[a hybrid's calculation of manganese's light (HSE06 ΔSCF on r2SCAN+U's structure, scaled to measurement)] Ag6Mg3P4S16 [Pc, #7], ion: Mn2+: Mn²⁺ photoluminescence (PL) energy = 1.78 eV
[a hybrid's calculation of manganese's light (HSE06 ΔSCF on r2SCAN+U's structure, scaled to measurement)] CaAg2MgF6 [P21/c, #14]: Mn²⁺ photoluminescence (PL) energy = 2.21 eV